DFT results

Calculations on Cu2TaS4 (space group #111) with r²SCAN+rVV10 yield a sizes of spin moments (with spin-orbit coupling, Cu) of 0.17 μB and a net spin moment (with spin-orbit coupling) of 0.90 μB per formula unit.
With r2SCAN, we obtain for the (10-10) face of YbAuIn (space group #189) (terminated by half a plane of YbAuIn over In) a surface energy of 1.07 J/m².
With r2SCAN, we obtain for Hf5Hg (space group #123) a density of states within about 0.2 eV of the Fermi level of 1.056 states/eV per atom.
Experiment gives MgTe (F-43m) a band gap of 3.6 eV. Experiment gives MgTe (wurtzite, P63mc) a density of 3.85 g/cm³. Calculations on B3 magnesium telluride with HSE06 yield a calculated least direct gap of 3.27 eV, a density of 3.73 g/cm³ and an energy above competing phases of -505 meV/atom.